Calculated properties

Formula	Space group	System	Functional	Remark	Result	measured
TiRhSi	P2_1/m	-	r²SCAN	-	interband ε2 at 3 eV 15; interband ε2 at 5 eV 9.0	-
Ca2PdAs2	C2/m	-	r²SCAN	-	unscreened free-electron (Drude) plasma energy 1.78 eV; minimum unscreened ħω_p over polarizations 1.44 eV; lowest volume plasmon energy Ep 14.32 eV; solar absorptivity of the opaque material 61 %; light transmittance τv of a 10 nm layer 32 %; spectral extent of optical hyperbolicity 0.02 eV	-
Ba2Ag2USe5	C2/m	-	r2SCAN+rVV10 shifted to the HSE06 gap	-	calculated absorption edge offset above Eg 0.38 eV; direct absorption onset at α = 10 μm⁻¹ 2.94 eV; absorption coefficient at 589 nm from direct transitions 0.00 per μm; theoretical maximum power conversion efficiency of a 0.5 μm thick solar cell from direct absorption 12.3 %	-
omega-tungsten diboride	-	-	PBEsol+SOC	-	room-temperature resistivity 12.0 uOhm cm	resistivity = 23.49 μΩ cm (polycrystal, 295 K, four-point probe)
Zr5Mn4Ni	P4/mmm	-	r²SCAN	-	interband ε2 at 3 eV 12; interband ε2 at 5 eV 8.4	-
AgBi2InS5	C2/m	-	HSE	-	calculated band gap 1.21 eV	-
Rh0.5Pt0.5	Fm-3m	disordered solid solution	r²SCAN	-	formation enthalpy -0.02 eV per atom	-
Ba3Ga4Si2	C2/m	(100) surface, ending in half a plane of Ba over Ga and Si	r²SCAN	-	outward relaxation of surface Ba atoms relative to the slab center -0.19 Å	-
LuSbO4	P2/c	-	GGA-PBEsol	-	effective mass of electrons 0.37 mₑ	-
Cs2K5O2Cl3	I4/mmm	-	r2SCAN+rVV10	-	volume 29.6 Å³ per atom	-
hexagonal delafossite ScCuO2	-	-	r²SCAN	-	a 3.225 Å; cell parameter along the c axis 11.39 Å; ρ 4.547 g/cm³; mean nearest-neighbour distance 1.902 Å; shortest bond length from Sc to its first coordination sphere 2.123 Å; longest Sc–neighbour distance in the first coordination sphere 2.123 Å	a = 3.216, c = 11.409 Å (11 K, diffraction)
CrPt5	P4/mmm	biaxial ε∥ = -0.5%, (001) plane	PBEsol+DMFT	-	maximum long-time d-shell magnetic moment in the paramagnetic phase 1.061 μ_B; maximum short-time (τ = 0) d-shell moment 2.340 μ_B; m*/m_band 1.358	-
Bi2Sb2Se3Te3	-	neutral Sb-on-Te antisite (6-fold site) in a sheet, 20-atom cell	TASK	-	electron affinity (EA) 4.97 eV	-
BaScIn2	P4/mmm	-	r²SCAN	-	interband ε2 at 0.5 eV 18; interband ε2 at 0.75 eV 13; interband ε2 at 1 eV 16; interband ε2 at 1.25 eV 20; interband ε2 at 1.5 eV 24; interband ε2 at 2 eV 19	-
In6AlSb7	R3m	-	GGA-PBEsol	-	Hill-averaged shear modulus GH 21.37 GPa; aggregate Young's modulus Y (VRH) 55.16 GPa; C11 76.21 GPa; C12 30.01 GPa; C13 25.32 GPa; C33 81.38 GPa	-
RbZn(HSeO3)2Cl	P2/c	vacant O site (VO), Wyckoff site 4g, x = 0.03, y = 0.22, z = 0.93	r2SCAN with HSE06 band edges	further charges may be stable	zero-phonon line (ZPL) for electron capture at q = +1 3.74 eV; lattice relaxation energy for electron capture by the +1 charge state 1.43 eV; average phonon energy ⟨ħω⟩ for electron trapping at a defect of charge +1 81 meV; classical ΔEb for nonradiative electron capture at charge +1 0.94 eV; Eem (radiative e⁻ capture, initial charge +1) 2.32 eV; spectral width of the emission at T = 300 K (e⁻ capture, initial q = +1) 0.84 eV	-